Computed values

[r²SCAN+rVV10] Hg2Mo2TeO9 in P21/c: mean atomic volume = 14.6 Å3/atom
[PBEsol+U] BaMoAsO6 in P312: mean atomic volume = 14.4 Å3/atom
[DFT-PBEsol] Hf4NbMoC6 in C2/m: mean atomic volume = 11.6 Å3/atom
[PET-OMat-S (machine-learned potential)] Ag2HgGeSe2Te2 in P1: mean atomic volume = 30.3 Å3/atom
[optPBE-vdW] HfZr3Sb2 in P1: mean atomic volume = 22.9 Å3/atom
[DFT (r2SCAN)] Sr2NiPtAl4 in Amm2: mean atomic volume = 21.6 Å3/atom
[DFT-PBEsol] ZnSiAsP in I212121, superlattice, 1/1 stacking: mean atomic volume = 20.0 Å3/atom
[DFT (r2SCAN)] Rh5Be6Zn in Immm: mean atomic volume = 10.6 Å3/atom
[DFT-PBEsol] Sc2HfPd in P4/mmm: mean atomic volume = 19.7 Å3/atom
[DFT (r2SCAN)] K4Pa3NbO12 in Im-3m: mean atomic volume = 15.6 Å3/atom
[DFT (r2SCAN)] Nb14WAu in Cmmm: mean atomic volume = 17.8 Å3/atom
[r²SCAN+rVV10] AcCdIn in P63mc: mean atomic volume = 30.0 Å3/atom
[r²SCAN+D3(BJ)-ATM] C13H10N4O5 in C2, at a pressure of 1 GPa: mean atomic volume = 9.1 Å3/atom; vs measured: C13H10N4O5 (C2) at ambient pressure: volume 9.89 Å³/atom (120 K, diffraction)
[DFT (r2SCAN)] La5Al2Sn in I4/mcm: mean atomic volume = 32.0 Å3/atom
[DFT-PBEsol] PtCo2PdNi4 in Pmmm: mean atomic volume = 11.6 Å3/atom
[r²SCAN+U] BaMoxZr1−xO3 (x = 0.5) in P4/mmm, chemically disordered alloy: mean atomic volume = 14.2 Å3/atom